DFT results

## m-O2Zr, Sc substituting for Zr
r2SCAN with HSE06 band edges results
ε(2+/+) − Ev: 0.71 eV
Ec − ε(2+/+): 4.50 eV
ε(+/0) − Ev: 0.73 eV
Ec − ε(+/0): 4.47 eV
ε(0/-) − Ev: 0.76 eV
Ec − ε(0/-): 4.44 eV

## platinum tin sulfide PtSnS (space group Pca2_1)
DFT (r2SCAN) results
rms displacement of Pt along the a axis at 298 K: 0.063 Å
Pt rms displacement from equilibrium along b, ⟨u_b²⟩^(1/2), at 298 K: 0.061 Å
root-mean-square displacement of platinum along the c axis at 298 K: 0.064 Å
rms displacement of Sn along the a axis at 298 K: 0.068 Å
Sn rms displacement from equilibrium along b, ⟨u_b²⟩^(1/2), at 298 K: 0.069 Å
root-mean-square displacement of tin along the c axis at 298 K: 0.069 Å

## Y2Cu2O5 (space group C2/m)
DFT (r2SCAN) results
cell volume per atom: 12.1 Å³/atom
expt.: Y2Cu2O5 (Pna21): volume = 13.05 Å³/atom (diffraction)

## NbTiCo10 intermetallic (space group R-3)
PBEsol+DMFT results
max. long-lived d moment (PM state): 0.496 μ_B
largest instantaneous d-shell magnetic moment: 1.728 μ_B
mass enhancement m*/m: 1.699

## orthorhombic BaSi2 (space group Pnma), holes
HSE06+SOC results
thermoelectric power at 900 K and a carrier density of 1e+18 cm⁻³: 652 μV/K
thermoelectric power at 900 K and a carrier density of 1e+19 cm⁻³: 465 μV/K
thermoelectric power at 900 K and a carrier density of 1e+20 cm⁻³: 273 μV/K
thermoelectric power at 900 K and a carrier density of 1e+21 cm⁻³: 106 μV/K

## BaSe3 (space group P-421m)
r2SCAN+SOC results
remark: The undoped crystal's own electrons and holes change the coefficient by 10 μV/K or more up to 10¹⁸ per cm³ at 900 K, and the second set's often at heavier doping and lower temperature too. Those values hang on the gap, and on giving electrons and holes the same relaxation time. r2SCAN usually makes a gap too narrow. HSE06 gives these bands a gap of 1.85 eV
intrinsic thermopower at 900 K with a scattering rate proportional to the density of states: -663 μV/K

## Pt2AgGa2 (space group P4/mbm)
DFT (r2SCAN) results
unscreened intraband plasma energy: 5.44 eV
lowest unscreened intraband plasma energy over electric-field directions: 4.95 eV
lowest-energy plasmon: 14.06 eV
quasi-static Q_LSPR (−ε1/ε2) at 633 nm: 0.21
solar absorptivity of the opaque material: 42 %
VLT (10 nm film): 30 %

## CuCo4InSe8 (space group F-43m), at 300 K
DFT (r2SCAN) results
frequency below which phonons contribute 50% of κL: 45 cm-1
frequency below which phonons contribute 90% of κL: 112 cm-1